Simulation summary

compound	space group	case	method	calculated energy gap [eV]	experimental value
CdGa₄Sb₄Se	Cm	-	HSE06	0.74	-
CuZnHgBS₄	I-4	at the lattice parameters of CuZnHgBSe₄	HSE06	1.37	-
Cs₂Ag₂PaTe₄	C2/m	-	HSE06	1.34	-
WNb₂S₄Se₂	P3m1	-	rev-vdW-DF2	0.00	-
zinc telluride (ZnTe)	F-43m	-	DSH	2.46	band gap 2.26 eV (bulk)
Zr3Ti3Sn2Ga	P-62m	-	PBEsol	0.00	-
Cu₂HfSe₃	C2/m	-	HSE06 with spin-orbit coupling	1.14	-
Te₂Se	P6₃mc	pressure: 1.5 GPa	GLLB-SC	0.72	-
superfluorous phase B (Mg₁₀Si₃O₁₄F₄)	-	-	HSE06	6.96	-
hexagonal tantalum disilicide	-	uniaxial [11-20] strain of +2%	HSEsol	0.00	unstrained TaSi2 (P6422): band gap 0 eV (a metal, no gap)
Sr₃CaS₄	Cmmm	-	HSE06	3.41	-
CsRbGeTe₃	C2/m	-	r²SCAN+rVV10	0.79	-
InAl3SbAs3	P3m1	-	MS-B86bl	0.74	-
pyrite-type stannic oxide	-	-	HSE06	2.57	SnO2 (rutile, P42/mnm): band gap 3.8 eV (powder, UV-vis-NIR diffuse reflectance)
Zn₂MnO₄	Pbam	-	r2SCAN	1.89	-
ZrGeSb	P4/nmm	-	HSE06 with spin-orbit coupling	0.00	-
rhombohedral LaNiO₃	-	-	HSE06	0.00	band gap 0 eV (a metal, no gap)
AgZr₂S₄	Fd-3m	-	HSE06	0.00	-
Tl₃Mg₂Cl₇	Cmmm	-	HSE06	4.49	-
RbSc(SeO₃)(SeO₄)	R-3m	-	HSE06	5.55	-
Cs₄PtH₆	Im-3m	-	r²SCAN+rVV10	0.00	-
HfTiS₄	P2₁	-	PBEsol	0.18	-
Zr₆FeCo₅	Cmmm	-	r2SCAN	0.00	-
Sc2MgSnC	P4/mmm	-	HSE06	0.00	-